DFT results

| compound | space group | system | observed | theory | volume [Å³ per atom] |
|---|---|---|---|---|---|
| titanium monotelluride | I4_1md | - | TiTe (P63/mmc): volume = 20.34 Å³/atom (diffraction) | DFT (LDA) | 20.3 |
| Zn3Al | C2/m | +2% (010) biaxial strain | - | DFT (LDA) | 14.4 |
| NiPtF6 | Fm-3m | - | NiPtF6 (R-3): volume = 12.00 Å³/atom (diffraction) | r2SCAN+U | 15.1 |
| Rb3Mg2USe6 | C2/m | - | - | r2SCAN+rVV10 | 28.2 |